Computed values

## Mg3Ti2Al18 in Fd-3m, cubic
r2SCAN meta-GGA results
zero-point volume expansion: 0.78 % of volume
300 K volume: 17.39 Å3/atom
theoretical density at a temperature of 300 K: 2.72 g/cm³
static bulk modulus: 87 GPa
incompressibility at 0 K: 84 GPa
incompressibility at 300 K: 82 GPa

## B2 RuAl in Pm-3m
r2SCAN meta-GGA results
zero-point volume expansion: 0.46 % of volume
300 K volume: 13.38 Å3/atom
theoretical density at a temperature of 300 K: 7.95 g/cm³
static bulk modulus: 220 GPa
incompressibility at 0 K: 217 GPa
incompressibility at 300 K: 213 GPa
experiment: volume = 13.39 Å³/atom (diffraction), density = 7.95 g/cm³ (B2), bulk modulus = 208 GPa